| formula | symmetry | system | functional | result | lab value |
|---|---|---|---|---|---|
| Ga2Al4N3As3 | P3m1 | - | GGA-PBEsol | a-axis length 3.544 angstrom; cell length c 17.85 angstrom; density 4.397 g/cm³; mean distance to the closest neighbouring atom 2.082 angstrom; shortest As nearest-neighbour distance 2.327 angstrom; first-shell As bond distance (max.) 2.467 angstrom | - |
| Hf₄Ti₂Al₃C₃ | C2/c | Ge dopant on a C site (site 2 of 2), on 1 of 6 sublattice sites | r²SCAN | a-axis length 9.797 angstrom; b-axis length 5.659 angstrom; cell length c 14.47 angstrom; mean distance between the dopant and its 6 nearest neighbours 2.464 angstrom; per-atom volume change ΔV/V0 4.410 % | - |
| AuCu₅Sn₆ | P-3m1 | Sb dopant on a Sn site (site 2 of 3), 16.7% Sb-doped | r²SCAN | a-axis length 4.196 angstrom; cell length c 15.31 angstrom; mean distance between the dopant and its 6 nearest neighbours 2.777 angstrom; per-atom volume change ΔV/V0 0.536 % | - |
| CuGaSeTe | I2₁2₁2₁ | under biaxial strain of +2.4% in the (100) plane | r²SCAN | a-axis length 5.662 angstrom; b-axis length 5.985 angstrom; cell length c 11.82 angstrom; density 5.637 g/cm³; mean distance to the closest neighbouring atom 2.494 angstrom; shortest Ga nearest-neighbour distance 2.486 angstrom | - |
| Heusler ScPd₂Sn | Fm-3m | Ti dopant on a Sc site, on 1 of 8 sublattice sites | r²SCAN | a-axis length 6.528 angstrom; mean distance between the dopant and its 8 nearest neighbours 2.712 angstrom; per-atom volume change ΔV/V0 -0.533 % | - |
| Co2RuPdCu3 | Fmm2 | - | r²SCAN | a-axis length 3.714 angstrom; b-axis length 3.710 angstrom; cell length c 24.91 angstrom; density 9.988 g/cm³; mean distance to the closest neighbouring atom 2.541 angstrom; mean Pd–neighbor distance (12 nearest neighbors) 2.635 angstrom | - |
| NbRh | Pmma | Cd dopant on a Rh site (site 2 of 2), 16.7% Cd-doped | r²SCAN | a-axis length 13.76 angstrom; b-axis length 2.852 angstrom; cell length c 4.917 angstrom; mean distance between the dopant and its 12 nearest neighbours 2.879 angstrom; per-atom volume change ΔV/V0 2.771 % | - |
| YZrAs | P4/nmm | - | r²SCAN | a-axis length 4.120 angstrom; cell length c 7.914 angstrom; density 6.306 g/cm³; mean distance to the closest neighbouring atom 2.946 angstrom | - |
| TiRuSi | Pnma | under uniaxial strain of -1% in the [010] direction | r²SCAN | a-axis length 6.119 angstrom; b-axis length 3.938 angstrom; cell length c 7.161 angstrom; density 6.814 g/cm³; mean distance to the closest neighbouring atom 2.481 angstrom; shortest Ru nearest-neighbour distance 2.374 angstrom | - |
| NiCu₆Zn | P4/mmm | - | r²SCAN | a-axis length 5.082 angstrom; cell length c 3.564 angstrom; density 9.116 g/cm³; mean distance to the closest neighbouring atom 2.516 angstrom | - |
| zincblende MgS | - | - | r2SCAN0 | a-axis length 5.648 angstrom | a = 5.62 Å (zincblende) |
| AgGaS₂ | P3m1 | - | HSE | a-axis length 3.576 angstrom; cell length c 6.856 angstrom; density 5.287 g/cm³; mean distance to the closest neighbouring atom 2.446 angstrom; mean Ga–neighbor distance (6 nearest neighbors) 2.466 angstrom | AgGaS2 (chalcopyrite, I-42d): density 4.72 g/cm³ (X-ray) |
| ordered Ga₀.₅Al₀.₅N | P3m1 | 50% unlike-species pairs, P3m1 ordering | r²SCAN | a-axis length 3.145 angstrom; cell length c 20.39 angstrom; density 4.742 g/cm³; mean distance to the closest neighbouring atom 1.906 angstrom | - |
| gamma-InSe | R3m | Sn substituting for Se (site 2 of 2), 1 in 14 | r2SCAN+D3(BJ) | a-axis length 4.090 angstrom; cell length c 24.77 angstrom; mean distance between the dopant and its 3 nearest neighbours 2.751 angstrom; per-atom volume change ΔV/V0 0.830 % | - |
| Zr3Nb2MoN6 | P3m1 | - | r²SCAN | a-axis length 3.053 angstrom; cell length c 16.65 angstrom; density 7.901 g/cm³; mean distance to the closest neighbouring atom 2.218 angstrom | - |
| rutile FeF₂ | P4₂/mnm | - | B3LYP | a-axis length 4.750 angstrom; cell length c 3.335 angstrom | a = 4.695, c = 3.31 Å (rutile) |
| La₆As₂SbBi₃ | C2/m | - | r²SCAN | a-axis length 20.02 angstrom; b-axis length 4.580 angstrom; cell length c 9.201 angstrom; density 7.014 g/cm³; mean distance to the closest neighbouring atom 3.183 angstrom; β (conventional cell) 103.5 ° | - |
| ZrSn₄S₆Se₄ | P3m1 | P dopant on a S site (site 4 of 6), on 1 of 18 sublattice sites | r2SCAN+D3(BJ) | a-axis length 3.738 angstrom; cell length c 29.89 angstrom; mean distance between the dopant and its 3 nearest neighbours 2.585 angstrom; per-atom volume change ΔV/V0 -0.236 % | - |
| Pd₃Ni₃GeSi₅ | P4mm | - | r²SCAN | a-axis length 3.275 angstrom; cell length c 14.64 angstrom; density 7.491 g/cm³; mean distance to the closest neighbouring atom 2.360 angstrom; shortest Ni nearest-neighbour distance 2.266 angstrom; first-shell Ni bond distance (max.) 2.841 angstrom | - |
| RbCuZrS₃ | Cmcm | - | vdW-DF-cx | a-axis length 3.726 angstrom; b-axis length 14.502 angstrom; cell length c 9.720 angstrom | a = 3.76 Å (single crystal, 293 K, single-crystal X-ray diffraction, on the paper's own axes) |
| CuInAl₃GaO₈ | R3m | under biaxial strain of -1% in the (0001) plane | HSE | a-axis length 5.753 angstrom; cell length c 14.64 angstrom; density 5.425 g/cm³; mean distance to the closest neighbouring atom 1.924 angstrom; shortest O nearest-neighbour distance 1.883 angstrom; first-shell O bond distance (max.) 2.038 angstrom | - |
| In₄Bi | P-3m1 | - | r²SCAN | a-axis length 3.466 angstrom; cell length c 13.38 angstrom; density 7.972 g/cm³; mean distance to the closest neighbouring atom 3.312 angstrom; shortest In nearest-neighbour distance 3.283 angstrom; first-shell In bond distance (max.) 3.466 angstrom | - |
| CdHg2S2Se | C2 | Sb substituting for Se, 1 in 4 | r2SCAN+D3(BJ) | a-axis length 6.986 angstrom; b-axis length 4.350 angstrom; cell length c 9.785 angstrom; mean distance between the dopant and its 2 nearest neighbours 2.656 angstrom; per-atom volume change ΔV/V0 1.787 % | - |
| Ti₂Rh | I4/mmm | pressure: 7.5 GPa | r²SCAN | a-axis length 3.013 angstrom; cell length c 9.655 angstrom; density 7.529 g/cm³; mean distance to the closest neighbouring atom 2.644 angstrom; shortest Ti nearest-neighbour distance 2.644 angstrom; first-shell Ti bond distance (max.) 3.261 angstrom | Ti2Rh (MoSi2 type, I4/mmm) at ambient pressure: a = 3.078, c = 9.882 Å; Ti2Rh (phase not stated) at ambient pressure: density 6.76 g/cm³ |